Calculated properties

formula  symmetry  case  functional  result  experimental value
NdRh2B2C (100)  I4/mmm, no. 139  film 3.8 angstroms in thickness  PBEsol+DMFT  Sommerfeld coefficient 4.788 mJ/(mol K²)  -
Mg4Au2Ga  R-3m  -  r2SCAN  distance to the convex hull 34 meV/atom; crystal binding energy relative to isolated atoms 2.78 eV atom⁻¹; density of states at the Fermi level 0.33 per eV per atom; bare linear specific-heat coefficient γ$_b$ 5.46 mJ/(mol K²); calculated density 6.85 g/cm^3; spin-orbit-corrected formation energy per atom -0.433 eV atom⁻¹  -
orthorhombic hexaboron monoxide (B6O)  Cmcm, No. 63  -  r2SCAN  heat capacity C$_v$ at 50 K 0.7 J/(mol K); heat capacity C$_v$ at 100 K 6.3 J/(mol K); heat capacity C$_v$ at 200 K 35.7 J/(mol K); heat capacity C$_v$ at 298 K 70.7 J/(mol K); heat capacity C$_v$ at 600 K 133.0 J/(mol K); heat capacity C$_v$ at 1000 K 157.5 J/(mol K)  B0.857143O0.142857 (alloy, R-3m): heat capacity 10.24 J/(mol K) (298.15 K, calorimetric data of Tsagareishvili et al.)
Mo3NiPtN  P213, No. 198  -  r2SCAN  distance to the convex hull 0.0 meV/atom; crystal binding energy relative to isolated atoms 5.73 eV atom⁻¹; density of states at the Fermi level 0.28 per eV per atom; bare linear specific-heat coefficient γ$_b$ 4.02 mJ/(mol K²); calculated density 12.13 g/cm^3; spin-orbit-corrected formation energy per atom -0.392 eV atom⁻¹  -
orthorhombic La$_2$IrGa$_3$  Fmmm, No. 69  -  r2SCAN  distance to the convex hull 62 meV/atom; crystal binding energy relative to isolated atoms 4.69 eV atom⁻¹; density of states at the Fermi level 0.66 per eV per atom; bare linear specific-heat coefficient γ$_b$ 9.30 mJ/(mol K²); calculated density 8.08 g/cm^3; spin-orbit-corrected formation energy per atom -0.773 eV atom⁻¹  -
tetragonal MgCu$_2$Si$_2$  I4/mmm, No. 139  -  r2SCAN  distance to the convex hull 80 meV/atom; crystal binding energy relative to isolated atoms 3.85 eV atom⁻¹; density of states at the Fermi level 0.32 per eV per atom; bare linear specific-heat coefficient γ$_b$ 3.75 mJ/(mol K²); calculated density 4.63 g/cm^3  -
monoclinic nickel disilicide (NiSi2)  C2/m, No. 12  on the lattice of PtSi2  PBEsol+DMFT  Sommerfeld coefficient 2.424 mJ/(mol K²)  -
orthorhombic TaCoAl  Imma, No. 74  -  PBEsol+DMFT  Sommerfeld coefficient 10.596 mJ/(mol K²)  -